At the r²SCAN level, Ni3Au2Al2 [R-3m] shows a shear modulus μ of 42.6 GPa, a Young's modulus of 117 GPa, a Poisson coefficient of 0.37, a mass per unit volume of 10.7 g cm⁻³, a modulus of hydrostatic compression of 155 GPa and an elastic anisotropy index Aᵁ of 0.62.
At the r²SCAN level, ZrCuAl [Imma] shows a shear modulus μ of 81.6 GPa, a Young's modulus of 202 GPa, a Poisson coefficient of 0.24, a mass per unit volume of 6.20 g cm⁻³, a modulus of hydrostatic compression of 127 GPa and an elastic anisotropy index Aᵁ of 0.01.
According to r²SCAN, YAgSe2 [P3m1] has a shear modulus μ of 14 GPa and a Young's modulus of 39 GPa.
According to r²SCAN+rVV10, Ge34Sb5 [P-1] has a shear modulus μ of 39 GPa and a Young's modulus of 96 GPa.
According to r²SCAN+rVV10, LaCoIn2Bi [P4/mmm] has a shear modulus μ of 26.1 GPa, a Young's modulus of 69.6 GPa, a Poisson coefficient of 0.33, a mass per unit volume of 8.38 g cm⁻³, a modulus of hydrostatic compression of 69.4 GPa and an elastic anisotropy index Aᵁ of 1.5.
At the r²SCAN level, YMnPd6 [P4/mmm] shows a shear modulus μ of 48.8 GPa, a Young's modulus of 132 GPa, a Poisson coefficient of 0.35, a mass per unit volume of 10.1 g cm⁻³, a modulus of hydrostatic compression of 146 GPa and an elastic anisotropy index Aᵁ of 1.4.
At the r²SCAN level, Ca2Pt3InGe4 [P-4m2] shows a shear modulus μ of 24.5 GPa, a Young's modulus of 68.1 GPa, a Poisson coefficient of 0.39, a mass per unit volume of 9.05 g cm⁻³, a modulus of hydrostatic compression of 102 GPa and an elastic anisotropy index Aᵁ of 0.19.
According to r²SCAN+U, V4SiO6 [Pnma] has a shear modulus μ of 112 GPa and a Young's modulus of 279 GPa.
According to r²SCAN+U, Zn3MnO4 [Pmn2_1] has a shear modulus μ of 36 GPa and a Young's modulus of 100 GPa.
According to r²SCAN+rVV10, Mg3SeS2 [Cc] has a shear modulus μ of 19 GPa and a Young's modulus of 52 GPa.
At the r²SCAN+rVV10 level, RbAs [P2_12_12_1] shows a shear modulus μ of 8.5 GPa, a Young's modulus of 22.1 GPa, a Poisson coefficient of 0.30, a mass per unit volume of 3.94 g cm⁻³, a modulus of hydrostatic compression of 18.2 GPa and an elastic anisotropy index Aᵁ of 0.86.
At the r²SCAN level, Hf2TiO6 [P-1] shows a shear modulus μ of 52 GPa and a Young's modulus of 142 GPa.
According to r²SCAN, Ti2CuSb3 [P-4m2] has a shear modulus μ of 54 GPa and a Young's modulus of 138 GPa.
According to r²SCAN, trititanium aluminide [Pmmn] has a shear modulus μ of 68.7 GPa, a Young's modulus of 170 GPa, a Poisson coefficient of 0.24, a mass per unit volume of 4.24 g cm⁻³, a modulus of hydrostatic compression of 107 GPa and an elastic anisotropy index Aᵁ of 0.14. Experimentally, Ti3Al (P63/mmc) has a shear modulus of 59 GPa, a Young's modulus of 144.7 GPa, a Poisson's ratio of 0.31 (polycrystal, 298 K), a density of 4.2 g/cm³ and a bulk modulus of 113 GPa.
At the r²SCAN level, Sc2Ta3Hg2C4 [R-3m] shows a shear modulus μ of 61 GPa and a Young's modulus of 162 GPa.
According to r²SCAN, iron thiogallate [I-42m] has a shear modulus μ of 29.6 GPa, a Young's modulus of 74.1 GPa, a Poisson coefficient of 0.25, a mass per unit volume of 3.65 g cm⁻³, a modulus of hydrostatic compression of 49.6 GPa and an elastic anisotropy index Aᵁ of 1.3.
According to r²SCAN, Ta2NbB4 [Immm] has a shear modulus μ of 224 GPa, a Young's modulus of 538 GPa, a Poisson coefficient of 0.20, a mass per unit volume of 11.4 g cm⁻³, a modulus of hydrostatic compression of 301 GPa and an elastic anisotropy index Aᵁ of 0.13.
At the r²SCAN level, Mn3FeB4 [Pm] shows a shear modulus μ of 189 GPa, a Young's modulus of 446 GPa, a Poisson coefficient of 0.18, a mass per unit volume of 6.62 g cm⁻³, a modulus of hydrostatic compression of 229 GPa and an elastic anisotropy index Aᵁ of 0.22.
At the r²SCAN level, Y2NiPd [Pmc21] shows a shear modulus μ of 24.1 GPa, a Young's modulus of 66.1 GPa, a Poisson coefficient of 0.37, a mass per unit volume of 6.72 g cm⁻³, a modulus of hydrostatic compression of 83.8 GPa and an elastic anisotropy index Aᵁ of 1.3.
At the r²SCAN+rVV10 level, CaSn2Te3 [Immm] shows a shear modulus μ of 27.0 GPa, a Young's modulus of 67.4 GPa, a Poisson coefficient of 0.25, a mass per unit volume of 5.69 g cm⁻³, a modulus of hydrostatic compression of 44.9 GPa and an elastic anisotropy index Aᵁ of 2.3.
According to r²SCAN, Sc2Rh3Sn2 [R3m] has a shear modulus μ of 70.1 GPa, a Young's modulus of 181 GPa, a Poisson coefficient of 0.29, a mass per unit volume of 8.29 g cm⁻³, a modulus of hydrostatic compression of 143 GPa and an elastic anisotropy index Aᵁ of 0.02.
According to r²SCAN+rVV10, Sr8Bi5As [I-4] has a shear modulus μ of 15.9 GPa, a Young's modulus of 41.3 GPa, a Poisson coefficient of 0.30, a mass per unit volume of 6.06 g cm⁻³, a modulus of hydrostatic compression of 33.7 GPa and an elastic anisotropy index Aᵁ of 1.0.
At the r²SCAN+rVV10 level, orthorhombic silicon monophosphide shows a shear modulus μ of 25.1 GPa, a Young's modulus of 61.0 GPa, a Poisson coefficient of 0.22, a mass per unit volume of 2.36 g cm⁻³, a modulus of hydrostatic compression of 24.0 GPa and an elastic anisotropy index Aᵁ of 5.0. When SiP (Cmc21) is measured, the density is 2.4 g/cm³ (powder).
At the r²SCAN level, Ba4ZnO [Cmcm] shows a shear modulus μ of 6 GPa and a Young's modulus of 15 GPa.
At the r²SCAN+U level, Ca2ScWO6 [P2_1/c] shows a shear modulus μ of 82.7 GPa, a Young's modulus of 212 GPa, a Poisson coefficient of 0.28, a mass per unit volume of 5.56 g cm⁻³, a modulus of hydrostatic compression of 164 GPa and an elastic anisotropy index Aᵁ of 0.16.
At the r²SCAN level, Ba6IrAu [R3] shows a shear modulus μ of 5 GPa and a Young's modulus of 13 GPa.
At the r²SCAN level, LiSiB [F-43m] shows a shear modulus μ of 143 GPa and a Young's modulus of 308 GPa.
According to r²SCAN, Au3Cd [I4/mmm] has a shear modulus μ of 24.7 GPa, a Young's modulus of 69.8 GPa, a Poisson coefficient of 0.41, a mass per unit volume of 16.2 g cm⁻³, a modulus of hydrostatic compression of 131 GPa and an elastic anisotropy index Aᵁ of 0.87.
At the r²SCAN+U+rVV10 level, MnGa2I8 [C2/m] shows a shear modulus μ of 6 GPa and a Young's modulus of 15 GPa.
At the r²SCAN+U+rVV10 level, vanadyl molybdate [P4/n] shows a shear modulus μ of 37 GPa and a Young's modulus of 83 GPa.
At the r²SCAN level, AgBiO2 [P63/mmc] shows a shear modulus μ of 18.4 GPa, a Young's modulus of 52.0 GPa, a Poisson coefficient of 0.41, a mass per unit volume of 7.88 g cm⁻³, a modulus of hydrostatic compression of 94.1 GPa and an elastic anisotropy index Aᵁ of 4.2.
At the r²SCAN+rVV10 level, C16H22Ce2O14P4 [P-1] shows a shear modulus μ of 14.1 GPa, a Young's modulus of 37.1 GPa, a Poisson coefficient of 0.31, a mass per unit volume of 2.43 g cm⁻³, a modulus of hydrostatic compression of 30.4 GPa and an elastic anisotropy index Aᵁ of 1.3.